DFT results

According to r2SCAN, harmonic, at constant volume, Ir₂Ga₂Si (iridium gallium silicide) [#60] has a C_V(298 K) from r2SCAN harmonic phonons of 115.0 J/(mol K).
At the r2SCAN+rVV10, harmonic, at constant volume level, HgZn₃Te₄ (mercury zinc telluride) [#31] shows a C_V(298 K) from r2SCAN harmonic phonons of 192.8 J/(mol K).
At the r2SCAN, harmonic, at constant volume level, Ba₂PtGaO₂ (barium platinum gallium oxide) [#129] shows a C_V(298 K) from r2SCAN harmonic phonons of 139.8 J/(mol K).
According to r2SCAN, harmonic, at constant volume, Ba₃Al₂ThO₈ (barium aluminum thorium oxide) [#4] has a C_V(298 K) from r2SCAN harmonic phonons of 277 J/(mol K).
At the r2SCAN, harmonic, at constant volume level, intermetallic ZrCoGa [#189] shows a C_V(298 K) from r2SCAN harmonic phonons of 70.2 J/(mol K).
According to r2SCAN, harmonic, at constant volume, SmAg₂Ge₂ (samarium silver germanide) [#139] has a C_V(298 K) from r2SCAN harmonic phonons of 120.5 J/(mol K). In experiments on it, the heat capacity is 122 J/(mol K) (single crystal, 300 K, calorimetry).
According to r2SCAN, harmonic, at constant volume, ScHf₃N₄ (scandium hafnium nitride) [#221] (element: Sc) has a C_V(298 K) from r2SCAN harmonic phonons of 156.0 J/(mol K).
According to r2SCAN+rVV10, harmonic, at constant volume, La₂AsI₂ [#164] has a C_V(298 K) from r2SCAN harmonic phonons of 121.5 J/(mol K).
According to r2SCAN, harmonic, at constant volume, Ca₂SiSe₄ [#62] has a C_V(298 K) from r2SCAN harmonic phonons of 161.7 J/(mol K).
At the r2SCAN, harmonic, at constant volume level, Cs₂RbH₃ (cesium rubidium hydride) [#164] (element: H) shows a C_V(298 K) from r2SCAN harmonic phonons of 119.4 J/(mol K).
At the r2SCAN, harmonic, at constant volume level, Li₂NiSi (lithium nickel silicide) [#216] shows a C_V(298 K) from r2SCAN harmonic phonons of 81.2 J/(mol K).
At the r2SCAN, harmonic, at constant volume level, intermetallic PrCuZn [#62] shows a C_V(298 K) from r2SCAN harmonic phonons of 72.9 J/(mol K).